DFT results

With PET-OMAD-S (machine-learned potential), we obtain for NbW2Ta (space group No. 216) a polycrystalline shear modulus in the Voigt-Reuss-Hill approximation of 67.29 GPa, a VRH-averaged elastic modulus E of 183.6 GPa, a c11 of 318.7 GPa, a c12 of 179.3 GPa, a c44 of 65.73 GPa and a polycrystalline Poisson's ratio ν (Hill average) of 0.364.
Calculations on cubic perovskite barium tin oxide (external pressure of 20 GPa) with PBE yield a polycrystalline shear modulus in the Voigt-Reuss-Hill approximation of 120.2 GPa, a VRH-averaged elastic modulus E of 306.9 GPa, a c11 of 413.3 GPa, a c12 of 136.2 GPa and a c44 of 109.4 GPa. In experiments on BaSnO3 (Pm-3m) at ambient pressure, the Young's modulus is 244 GPa (powder, ultrasonic pulse-echo). In experiments on BaSnO3 (cubic, Pm-3m) at ambient pressure, the shear modulus is 99.9 GPa (ceramic).
Calculations on zinc blende titanium monocarbide (space group No. 216) with PBEsol yield a polycrystalline shear modulus in the Voigt-Reuss-Hill approximation of 33.97 GPa, a VRH-averaged elastic modulus E of 95.67 GPa, a c11 of 194.8 GPa, a c12 of 163.2 GPa and a c44 of 56.26 GPa. In the lab, TiC (Fm-3m) shows a shear modulus of 186 GPa (single crystal, 298 K, carbon-deficient, C/Ti 0.91). In the lab, TiC (NaCl type, Fm-3m) shows a Young's modulus of 451 GPa (298 K).
Calculations on Li5Ba (space group No. 191) with MACE-MPA-0 (machine-learned potential) yield a polycrystalline shear modulus in the Voigt-Reuss-Hill approximation of 7.01 GPa, a VRH-averaged elastic modulus E of 17.49 GPa, a c11 of 19.87 GPa, a c12 of 7.32 GPa, a c13 of 7.59 GPa and a c33 of 19.54 GPa.
Calculations on AlAgPtRu (space group No. 216) with PET-OMAD-S (machine-learned potential) yield a polycrystalline shear modulus in the Voigt-Reuss-Hill approximation of 53.74 GPa, a VRH-averaged elastic modulus E of 147.9 GPa, a c11 of 233.0 GPa, a c12 of 182.5 GPa, a c44 of 88.60 GPa and a polycrystalline Poisson's ratio ν (Hill average) of 0.376.
Calculations on NiPtPdMn (space group No. 47) with PET-OMat-S (machine-learned potential) yield a polycrystalline shear modulus in the Voigt-Reuss-Hill approximation of 73.77 GPa, a VRH-averaged elastic modulus E of 190.9 GPa, a polycrystalline Poisson's ratio ν (Hill average) of 0.294, a v_L (polycrystal) of 4.514 km/s, a polycrystalline shear wave velocity of 2.437 km/s and an elastic-constant Debye temperature T_D of 337.0 K.
With r2SCAN, we obtain for HgZnTe2 (space group No. 156) a polycrystalline shear modulus in the Voigt-Reuss-Hill approximation of 17.95 GPa, a VRH-averaged elastic modulus E of 47.34 GPa, a c11 of 66.28 GPa, a c12 of 32.88 GPa and a c13 of 26.47 GPa.
With PET-OMAD-S (machine-learned potential), we obtain for NbTiC2 (space group No. 123) a polycrystalline shear modulus in the Voigt-Reuss-Hill approximation of 159.5 GPa, a VRH-averaged elastic modulus E of 396.2 GPa, an ω_max(Γ) of the simulation cell of 618.5 1/cm, an E_mix (ref. TiC and NbC, both Fm-3m) of -39.76 meV/atom, a polycrystalline Poisson's ratio ν (Hill average) of 0.242 and a v_L (polycrystal) of 8.480 km/s.
Calculations on W3In (space group No. 225) with PET-MAD-S 1.6 (machine-learned potential) yield a polycrystalline shear modulus in the Voigt-Reuss-Hill approximation of 50.89 GPa, a VRH-averaged elastic modulus E of 142.8 GPa, an ω_max(Γ) of the simulation cell of 195.7 1/cm and a polycrystalline Poisson's ratio ν (Hill average) of 0.403.
Calculations on CaAl2Si2-type Cd2BaAs2 with PET-OMAD-S (machine-learned potential) yield a polycrystalline shear modulus in the Voigt-Reuss-Hill approximation of 26.00 GPa, a VRH-averaged elastic modulus E of 65.85 GPa, a c11 of 88.88 GPa, a c12 of 28.24 GPa, a c13 of 28.63 GPa and a c33 of 75.32 GPa.
Calculations on Al3PSb2 (space group No. 156) with PBEsol yield a polycrystalline shear modulus in the Voigt-Reuss-Hill approximation of 32.08 GPa, a VRH-averaged elastic modulus E of 81.83 GPa, a c11 of 107.4 GPa, a c12 of 38.22 GPa and a c13 of 33.65 GPa.
With PET-MAD-S 1.6 (machine-learned potential), we obtain for MgHgS2 (space group No. 156) a polycrystalline shear modulus in the Voigt-Reuss-Hill approximation of 16.38 GPa, a VRH-averaged elastic modulus E of 44.78 GPa, a c11 of 78.72 GPa, a c12 of 48.98 GPa, a c13 of 39.16 GPa and a c33 of 91.38 GPa.
Calculations on fcc La (space group Fm-3m) with PET-OMAD-S (machine-learned potential) yield a polycrystalline shear modulus in the Voigt-Reuss-Hill approximation of 1.61 GPa, a VRH-averaged elastic modulus E of 4.74 GPa, a c11 of 30.50 GPa, a c12 of 26.46 GPa, a c44 of 1.39 GPa and an ω_max(Γ) of the simulation cell of 57.80 1/cm. Measurements on it find a C11 of 34.5 GPa (fcc, single crystal, 298 K, metastable fcc phase), a C12 of 20.4 GPa (fcc, single crystal, 298 K, metastable fcc phase) and a C44 of 18 GPa (fcc). Measurements on La (P63/mmc) find a Young's modulus of 36.6 GPa (298 K). Measurements on La (dhcp, P63/mmc) find a shear modulus of 14.9 GPa.
Calculations on WMgBa2Se6 (space group No. 225) with PBEsol yield a polycrystalline shear modulus in the Voigt-Reuss-Hill approximation of 15.94 GPa, a VRH-averaged elastic modulus E of 43.77 GPa, a c11 of 78.71 GPa, a c12 of 46.64 GPa, a c44 of 15.88 GPa and a polycrystalline Poisson's ratio ν (Hill average) of 0.373.
Calculations on antifluorite potassium selenide with PBEsol yield a polycrystalline shear modulus in the Voigt-Reuss-Hill approximation of 8.83 GPa, a VRH-averaged elastic modulus E of 22.77 GPa, a c11 of 31.43 GPa, a c12 of 11.38 GPa, a c44 of 8.11 GPa and an ω_max(Γ) of the simulation cell of 154.3 1/cm.
Calculations on alpha-GeTe (space group R3m) (+1% biaxial strain in the (0001) plane) with PBEsol yield a polycrystalline shear modulus in the Voigt-Reuss-Hill approximation of 30.22 GPa, a VRH-averaged elastic modulus E of 73.19 GPa, a c11 of 101.1 GPa, a c12 of 16.85 GPa and a c13 of 24.72 GPa. Experimentally, unstrained GeTe (R3m) has a shear modulus of 23.4 GPa (ultrasonic pulse-echo time of flight). Experimentally, unstrained GeTe (rhombohedral, R3m) has a Young's modulus of 58.5 GPa (ceramic, 300 K, derived from ultrasonic sound velocities).